Formula; Symmetry; System; Theory; Remark; Result; experiment
a-B17Si13W70; -; -; r2SCAN; a learned potential made the glass; density 15.8 g/cm^3; -
GaFe8Zr3; P3m1; -; r2SCAN; -; mean atomic volume 14.4 Å³/atom; -
In3AlP4; R3m; +2.25% shear strain between [11-20] and [0001]; PBEsol; -; frequency of the lowest Γ-point optical mode (negative values denote imaginary frequencies) 43.77 cm^-1; -
C8H8N2OS; P-1; -; HSE06; -; theoretical band gap 3.70 eV; -
TaAu; Cmme; -; MACE-MPA-0 (machine-learned potential); -; frequency of the lowest Γ-point optical mode (negative values denote imaginary frequencies) 27.79 cm^-1; -
orthorhombic Ag2O3(010)/triclinic HfZrO4(001) [baddeleyite (001)] interface; -; -; r2SCAN+rVV10; -; "work of separation 1.84 J m⁻²; minimum interfacial distance 1.96 Å; interfacial dipole -0.621 eV"; -
TaBa3NaO6; R-3c; n-type carriers; HSE06 + spin-orbit coupling; -; "thermopower S with 1e+18 carriers/cm³ at room temperature -593 uV/K; thermopower S with 1e+19 carriers/cm³ at room temperature -396 uV/K; thermopower S with 1e+20 carriers/cm³ at room temperature -206 uV/K; thermopower S with 1e+21 carriers/cm³ at room temperature -63 uV/K"; -
GaAg2SbSe4; I-4; -; r2SCAN and r2SCAN+rVV10; -; largest electronic linear electro-optic coefficient r^el 3.07 pm/V; -
GeO2; P-3m1; -; HSE06+D3(BJ); -; theoretical band gap 5.36 eV; GeO2 (rutile, P42/mnm): band gap 4.68 eV (10 K, optical absorption)
(100) Al5ZrSc2 surface; I4/mmm; 10.2 Å thin film; PBEsol; -; workfunction 3.88 eV; -
In3Pu; Pm-3m; -; r2SCAN; -; "Pu 6d orbital occupancy per atom 2.7; DOS-weighted average of E − EF over occupied Pu 6d states -2.52 eV; Pu 5f orbital occupancy per atom 5.5; DOS-weighted average of E − EF over occupied Pu 5f states -0.66 eV; In 5s orbital occupancy per atom 1.0; DOS-weighted average of E − EF over occupied In 5s states -5.21 eV"; -
(02-21) tellurium surface; R-3; top layer Te, then Te; r2SCAN+rVV10; -; vertical relaxation of surface tellurium (negative towards the centre of the slab) -0.06 Å; -